Reported measurements

In the laboratory, AlPS4 (P222, 12 atoms per cell, diffraction) shows a cell volume V of 287.9 Å³. In the laboratory, Bi2Te3 (R-3m, hexagonal axes, 15 atoms per cell, 293 K, maximum-melting composition, slightly Bi-rich) shows a cell volume V of 507.3 Å³.